{"formula": "barium fluoride", "sg": "P6̄2m, hexagonal", "observed": "BaF2 (Fm-3m): density 4.88 g/cm³ (single crystal); BaF2 (fluorite, Fm-3m): smallest direct gap 11.0 eV (single crystal, Γ15-Γ1 interband transition, above exciton peak, reflection spectra)", "xc": "hybrid DFT (HSE06)", "calculated minimum direct band gap [eV]": 8.40, "ρ_calc [g/cc]": 5.42, "ΔE vs. competing phases [meV per atom]": 47}
{"formula": "strontium nickel silicide SrNiSi₃", "sg": "I4mm, tetragonal", "xc": "r²SCAN, for the best-conducting or the mean polarisation", "remark": "above a zero of ε1 at 2.03 eV that is too damped to count", "lowest plasmon resonance energy (max-conductivity or avg. polarization) [eV]": 15.67}
{"formula": "ordered Ge₀.₅Si₀.₅O₂", "sg": "Cmmm, orthorhombic", "case": "biaxial ε_∥ = -1.5%, (001) plane", "xc": "DFT (LDA)", "average volume per atom [Å3/atom]": 8.2}
{"formula": "Br₂La₂N", "sg": "R3̄m, rhombohedral", "xc": "r²SCAN+rVV10", "total magnetic moment per atom [μB/atom]": 0.00}
{"formula": "Ba2Zn2I", "sg": "R-3m", "xc": "r²SCAN+rVV10", "average volume per atom [Å3/atom]": 34.4}
{"formula": "KLuS2", "sg": "R-3m", "observed": "optical gap 4.03 eV (at room temperature, by photoluminescence excitation, on Eu-doped single-crystalline platelets)", "xc": "HSE06@PBE", "calculated band gap [eV]": 3.32}
{"formula": "GeSi₁₁", "sg": "Pmm2, orthorhombic", "case": "V_Si (q = 0) (site 3 of 7), supercell of 24 atoms", "xc": "DFT (PBE)", "remark": "doubtful", "total spin moment m_s of the cell [Bohr magnetons]": 0.219, "maximum local spin moment [Bohr magnetons]": 0.022}
{"formula": "Hf₂Ni₂S₃Se", "sg": "P3m1, trigonal", "case": "temperature: 600", "xc": "scattering in proportion to the density of states in r²SCAN with spin-orbit coupling", "Seebeck coefficient S at 600 K and zero doping for a scattering rate proportional to the density of states [μV K⁻¹]": 155}
{"formula": "lithium calcium arsenide LiCaAs", "sg": "Pnma, orthorhombic", "xc": "DFT (r2SCAN)", "bulk modulus B [GPa]": 46}
{"formula": "CSVW", "sg": "R3m, rhombohedral", "xc": "LAK", "ΔH_f [eV per atom]": -0.31}
{"formula": "boron subphosphide", "sg": "R3̄m, rhombohedral", "xc": "vdW-DF-C09", "calculated direct gap E_g,dir [eV]": 2.478}
{"formula": "beta-MgMoO4", "sg": "C2/m", "xc": "DFT (r2SCAN)", "electron self-trapping energy [eV]": 0.89, "self-trapped electron level depth [eV]": 2.03, "Mo-centered electron polaron level depth [eV]": 2.03}
{"formula": "β1-trinickel silicide", "case": "+0.8% axial strain in the [111] direction", "xc": "DFT (PBEsol)", "minimum optical phonon frequency ω_min at the Γ point (imaginary modes negative) [cm^-1]": 204.2}
{"formula": "ZnTe", "sg": "F-43m", "case": "+3% biaxial strain in the (001) plane", "observed": "unstrained ZnTe (cubic, F-43m): band gap 2.28 eV (300 K, direct)", "xc": "GW (G0W0@PBE)", "calculated band gap [eV]": 1.97}
{"formula": "fcc zirconium", "xc": "DFT (PBE)", "near-Fermi-level density of states (DOS, window half-width ≈ 0.2 eV) [states/eV per atom]": 1.508, "average electron speed at the Fermi level [10⁵ m/s]": 4.817}
{"formula": "ScPd2Ge2", "sg": "I4/mmm", "case": "element: Ge", "xc": "PBEsol, harmonic", "Ge RMS thermal displacement per Cartesian direction at 298 K from PBEsol [angstrom]": 0.104}
{"formula": "T2-Al₂C₂Mg", "case": "+2% strain along the [112̄0] axis, no transverse cell relaxation", "xc": "DFT (PBE)", "remark": "doubtful", "hole effective mass (harmonic mean over directions) [mₑ]": 0.642}
{"formula": "potassium cobalt palladium fluoride K₂CoPdF₆", "sg": "P4/mmm, tetragonal", "xc": "r²SCAN+U", "ρ_calc [g/cc]": 4.10, "ΔE vs. competing phases [meV per atom]": 9}
{"formula": "manganese chromium vanadium oxide MnCrVO₅", "sg": "C2/c, monoclinic", "xc": "PBE+U", "average volume per atom [Å3/atom]": 12.7}
{"formula": "zinc-blende aluminium phosphide", "sg": "F4̄3m, cubic", "case": "biaxial ε_∥ = +1.6%, (110) plane", "xc": "GFN1-xTB (tight binding)", "minimum optical phonon frequency ω_min at the Γ point (imaginary modes negative) [cm^-1]": 346.9}
{"formula": "rock-salt NaBr", "sg": "Fm-3m", "observed": "band gap 7.5 eV (NaCl structure, approximate value)", "xc": "GW (G0W0@PBE)", "calculated band gap [eV]": 6.58}
{"formula": "Y₂Fe₂Co₉Ni₆ intermetallic", "sg": "R3̄m, rhombohedral", "xc": "DFT (r2SCAN)", "average volume per atom [Å3/atom]": 12.6}
{"formula": "cesium yttrium mercury selenide CsYHgSe₃", "sg": "Cmcm, orthorhombic", "xc": "r²SCAN+rVV10", "total magnetic moment per atom [μB/atom]": 0.00}
{"formula": "Ge₉Si₂Sn", "sg": "P3m1, trigonal", "case": "Ge_Si (q = 0) (site 1 of 2), supercell of 36 atoms", "xc": "GFN1-xTB (tight binding)", "calculated electronic gap between occupied and empty levels [eV]": 0.000}
{"formula": "Y3RuI3", "sg": "P21/m", "xc": "r²SCAN+rVV10", "transport spin polarization (negative if minority spins dominate) [%]": 0.0, "√⟨v_F²⟩ [10⁵ m/s]": 1.81, "ħω_p (minimum over directions) [eV]": 0.38, "resistivity–mean free path product [10⁻¹⁶ Ω m²]": 141.8, "resistivity times electron mean free path along the axis where the product is smallest [10⁻¹⁶ Ω m²]": 63.0, "highest ρλ among the transport axes [10⁻¹⁶ Ω m²]": 456.3}
{"formula": "cesium iron bromide Cs₃Fe₂Br₉", "sg": "P6₃/mmc, hexagonal", "xc": "r²SCAN+rVV10", "ρ_calc [g/cc]": 4.50, "ΔE vs. competing phases [meV per atom]": -12, "E_coh [eV per atom]": 3.18}
{"formula": "Ag3CuF6", "sg": "P4/mnc", "xc": "DFT (r2SCAN)", "average volume per atom [Å3/atom]": 13.4}
{"formula": "In₂LiO₆Sb", "sg": "Pmn2₁, orthorhombic", "xc": "DFT (r2SCAN)", "ρ_calc [g/cc]": 6.17}
{"formula": "cubic GaN, doped with 10^15 cm⁻³ Mg and 10^19 cm⁻³ In, grown at 1020 °C with anion share 1 and 10^0 bar of hydrogen, annealed at 1020 °C", "xc": "VASP (PBEsol with hybrid band edges)", "remark": "hydrogen from H2 or its compound with the anion, whichever gives it the lower chemical potential", "acceptor energy level [eV]": 0.127}
{"formula": "potassium nickel hydride K₂NiH₂", "sg": "Fdd2, orthorhombic", "xc": "DFT (r2SCAN)", "calculated band gap [eV]": 0.53}
{"formula": "monoclinic lithium manganese(III) oxide", "xc": "r²SCAN+U", "calculated minimum direct band gap [eV]": 2.08}
{"formula": "PaTaN3", "sg": "Pnma", "xc": "DFT (r2SCAN)", "ρ_calc [g/cc]": 12.06, "ΔE vs. competing phases [meV per atom]": 18, "E_coh [eV per atom]": 7.36, "density of states at the Fermi level [per eV per atom]": 0.49}